| crystal | symmetry | system | theory | remark | result | experimental value |
|---|---|---|---|---|---|---|
| TlMnMoF<sub>6</sub> | P-31c | - | r2SCAN+U | - | Mo–F nearest-neighbor distance 2.07 Å; Mn–F nearest-neighbor distance 2.13 Å; Tl–F nearest-neighbor distance 2.78 Å | - |
| Ba<sub>6</sub>Ge<sub>2</sub>O | P2<sub>1</sub>/c | - | r2SCAN | - | electron effective mass m<sub>n</sub>* (density of states) 0.72 m_0; effective density of states for electrons at T = 300 K 1.5e+19 per cm³; E<sub>CB2</sub> − E<sub>CB1</sub> 0.05 eV; hole effective mass m<sub>h</sub>* 2.0 m_0; m*<sub>DOS</sub>,h 2.0 m_0; effective density of states in the valence band at 300 K 7.3e+19 per cm³ | - |
| PdGeIrO<sub>6</sub> | P-31c | - | r2SCAN | - | ρλ figure of merit along the worst transport axis 45.4 ×10⁻¹⁶ Ω m²; charge-current spin polarization P<sub>j</sub> -100 % | - |
| Hf4InGaC2 | P-6m2 | - | r2SCAN | - | ρλ figure of merit along the worst transport axis 88.7 ×10⁻¹⁶ Ω m² | - |
| ZnCoFe<sub>4</sub>O<sub>8</sub> | R3m | - | r2SCAN+U | - | net magnetization 0.5 μB/atom | Co0.5Zn0.5Fe2O4 (alloy, Fd-3m): saturation moment per atom 0.8286 μB (nanostructure, 4 K, VSM to 10 T) |
| Cd2V3O8 | C2/m | - | r2SCAN | - | formation energy -2.3 eV/atom | - |
| Ge<sub>15</sub>Sb<sub>12</sub>Se<sub>47</sub>Te<sub>26</sub> glass | - | - | r2SCAN with HSE06's shift | a learned potential made the glass | RI at 1550 nm 3.176 | - |
| AlSiCN (11-20) | P3m1 | - | r2SCAN | - | surface energy γ 2.7 J/m² | - |
| cubic LaTiO<sub>3</sub> | Pm-3m | - | r2SCAN+U | - | magnetization 0.18 T | LaTiO3 (phase not stated): saturation moment per atom 0.0014 μB (4.2 K, weak ferromagnet) |
| SiC (110) [F-43m] deposited on MgTe<sub>2</sub>O<sub>5</sub> (001) | - | - | r2SCAN+rVV10 | - | work of separation 1.30 J/m²; d<sub>min</sub> (film–substrate) 1.62 Å; interface dipole (ID) 0.854 eV | - |
| SrYAlTiO<sub>6</sub> | Pc | - | HSE06 | - | calculated bandgap 4.9 eV | - |
| BaMg<sub>2</sub>Bi<sub>2</sub> | P-3m1 | for T = 300 K | r2SCAN+rVV10 | - | lattice thermal conductivity κ<sub>L</sub> in the a direction 7.4 W/m·K; κ<sub>lat</sub> (b axis) 7.4 W/m·K; κ<sub>L</sub>,c 6.8 W/m·K | - |
| Si<sub>2</sub>(CN<sub>2</sub>)N<sub>2</sub> | Aea2 | interstitial Si (Si<sub>i</sub>) | r2SCAN with HSE06 band edges | further charges may be stable | (4+/2+) defect level below the bottom of the conduction band 5.44 eV; (2+/0) defect level above the top of the valence band 2.33 eV; (2+/0) defect level below the bottom of the conduction band 3.45 eV; (0/−) defect level above the top of the valence band 3.24 eV; (0/−) defect level below the bottom of the conduction band 2.53 eV | - |
| WS2 | P-6m2 | Re on W's site, site 2h at 1/3 2/3 0.32, in the growth that favours it most | r2SCAN+rVV10 with HSE06 band edges | - | ΔE<sub>f</sub>(q = +1) with the Fermi energy at the VBM 0.11 eV; ΔE<sub>f</sub>(q = -1) with the Fermi energy at the VBM 2.67 eV | - |
| Ti4MoIr3 | I4/mmm | - | HSE06 | - | calculated bandgap 0.0 eV | - |
| Ni7In2GaAs2 | C2/m | - | r2SCAN | - | ω<sub>p</sub> 3.33 eV; RMS Fermi velocity 4.08 ×10⁵ m/s; product of electrical resistivity ρ and carrier mean free path λ 20.1 ×10⁻¹⁶ Ω m²; smallest intraband plasma frequency 2.70 eV; plasma frequency along the direction where it is highest 3.61 eV; best-axis ρλ 17.2 ×10⁻¹⁶ Ω m² | - |
| CsCdBr<sub>3</sub> | Pm-3m | - | r2SCAN | - | net magnetization 0.0 μB/atom | - |
| Ca<sub>8</sub>Cu<sub>2</sub>Al | C2/m | - | r2SCAN | - | volume-normalised absorption cross-section of a small spherical particle in water over 400–700 nm 48 μm²/μm³; volume-normalised absorption cross-section of a small spherical particle in water over 700–1350 nm 5.5 μm²/μm³ | - |
| monolayer MoS<sub>2</sub> stacked on monolayer phosphorene | - | - | r2SCAN+rVV10 | - | interface binding energy 19.10 meV Å⁻²; interlayer spacing 3.397 Å; interfacial dipole shift 0.024 eV | - |
| SrZnAl<sub>2</sub> | Cmcm | - | r2SCAN | - | V<sub>zz</sub>(Sr) 4.47 ×10²¹ V/m²; asymmetry parameter of the electric field gradient at Sr 0.71; magnitude of e²qQ/h at the Sr site 33.0 MHz; highest nuclear quadrupole resonance frequency of strontium 5.27 MHz; V<sub>zz</sub>(Zn) -2.25 ×10²¹ V/m²; asymmetry parameter of the electric field gradient at Zn 0.61 | - |
| K4Y3MnTe8 | R-3m | - | r2SCAN+rVV10 | - | local magnetic moment on Mn 4.30 μ_B | - |
| Fe2Co3Al | P-3m1 | - | MACE-MPA-0 (machine-learned potential) | - | B<sub>0</sub> 214 GPa | - |
| ordered CsAgZn<sub>0.5</sub>Hg<sub>0.5</sub>Se<sub>2</sub> | C222 | - | AM05 | - | volume 27 A^3/atom | - |
| F | Cmce | - | PBEsol+D3(BJ) | doubtful: it relaxed to a cell whose proportions differ from the given one's by over 8% | lowest ω<sub>opt</sub>(Γ) (< 0 if imaginary) 58.88 1/cm | - |